B1 YN by GW (G0W0@PBE) -> calculated electronic band gap 0.63 eV; vs experiment: band gap = 1.5 eV
RbCu2VS4 [Ama2, No. 40] by HSE06 -> calculated electronic band gap 2.15 eV; vs experiment: band gap = 1.45 eV (optical measurement)
LuCu3ZnS4 [Pmc21, No. 26] by HSE06 -> calculated electronic band gap 2.00 eV
Mo12Pt2AgAl [P2/m], -2% biaxial strain in the (010) plane by SCAN -> calculated electronic band gap 0.00 eV
ScSbO4 [I-4m2, No. 119] by HSE06 -> calculated electronic band gap 4.66 eV
ZrTaC2 [R-3m, No. 166] by LDA -> calculated electronic band gap 0.00 eV
AlB3N4 [P-43m, No. 215] by TPSS -> calculated electronic band gap 3.62 eV
GaAl2PAs2(11-20) surface [P3m1, No. 156], 5.9 Å thick by PBE0@PBE -> calculated electronic band gap 1.61 eV